First-principles data

Q: What does DFT (PBEsol) give for monoclinic Zn3SrBa2O6 (space group C2, No. 5)?
A: The v_t (polycrystal) is 2.434 km/s, the θ_D^el is 323.5 K and the harmonic mean of the directional hole effective masses is 2.485 m_e.

Task: estimate the DFT-LDA result for monoclinic SnCa2GeSe4 (space group P2/m, No. 10).
Answer: v_t (polycrystal) 2.709 km/s and θ_D^el 308.3 K

Q: What does DFT (PBEsol) give for V2Mn3Al (space group P4/mmm)?
A: The v_t (polycrystal) is 3.853 km/s and the θ_D^el is 563.5 K.

Experimentally, unstrained PdGe (orthorhombic MnP-type, Pnma) has a Debye temperature of 299 K (ceramic, calorimetric, low-temperature specific heat fit below 6 K).
Task: estimate the DFT (r2SCAN) result for orthorhombic PdGe (space group Cmcm, No. 63) (lattice parameters set to PdSb values).
Answer: v_t (polycrystal) 1.675 km/s and θ_D^el 202.5 K

Q: What does DFT (PBEsol) give for orthorhombic GaIn2BSb4 (space group Pmm2, No. 25)?
A: The v_t (polycrystal) is 2.141 km/s and the θ_D^el is 233.0 K.

Task: estimate the MACE-MPA-0 (machine-learned potential) result for triclinic Zn2HgCd3Se6 (space group P1, No. 1).
Answer: v_t (polycrystal) 1.673 km/s and θ_D^el 184.1 K

Q: What does DFT (PBEsol) give for trigonal In2Au2Co (space group P3m1, No. 156)?
A: The v_t (polycrystal) is 1.566 km/s and the θ_D^el is 198.7 K.

Task: estimate the DFT (PBEsol) result for orthorhombic SrH2F4 (space group Fddd, No. 70).
Answer: v_t (polycrystal) 2.234 km/s and θ_D^el 324.1 K